Laboratory data

As measured, YCu (Pm-3m) is found to have a bulk modulus of 70.1 GPa.